crystal	symmetry	measured	functional	result
In6 O1 S2 Se6	#44	-	HSE	calculated electronic band gap 2.06 eV
P1 Pt3 Sr1	#107	-	GGA-PBEsol	softest optical mode frequency at q = 0 (negative if unstable) 87.96 1/cm; e-ph resistivity at 300 K (I ∥ ab) 74.50 μΩ-cm; phonon-limited resistivity along the c axis at 300 K 40.24 μΩ-cm; total EPC strength λ 0.724; electron mean free path λ (300 K) 2.540 nm
tetragonal PtS(101) deposited on cubic GaN(110)	-	-	r2SCAN+rVV10	work of separation 1.13 J/m²; minimum atom–atom distance between film and substrate 1.73 Å; dipole-induced potential shift at the interface 0.33 eV
Sc4Pd3Ag	P4/mmm	-	r²SCAN	optical absorption per unit volume of a small spherical particle in water between 400 and 700 nm 30 μm²/μm³; optical absorption per unit volume of a small spherical particle in water between 700 and 1350 nm 7.2 μm²/μm³
In1 Ni3	#194	band gap 0 eV (a metal, no gap)	r²SCAN	calculated electronic band gap 0.00 eV
Cu1 O3 Ti1	#2	-	r²SCAN	gravimetric heat capacity at constant volume (298 K) 0.594 J/(g K)
C1 Ti3 Zn1	#12	-	r²SCAN	EFG Vzz (Zn) -2.89 ×10²¹ V/m²; asymmetry parameter of the electric field gradient at Zn 0.55; magnitude of the Zn quadrupole coupling constant 8.54 MHz; highest ν_NQR(Zn) 2.43 MHz; EFG Vzz (C) 0.74 ×10²¹ V/m²; asymmetry parameter of the electric field gradient at C 0.52
Hf1 O3 Yb1	#62	-	r²SCAN	energy above the convex hull 0.0 meV/atom; energy of cohesion 7.00 eV/atom; crystal density 10.45 g/cm^3; formation enthalpy with spin-orbit coupling -3.598 eV/atom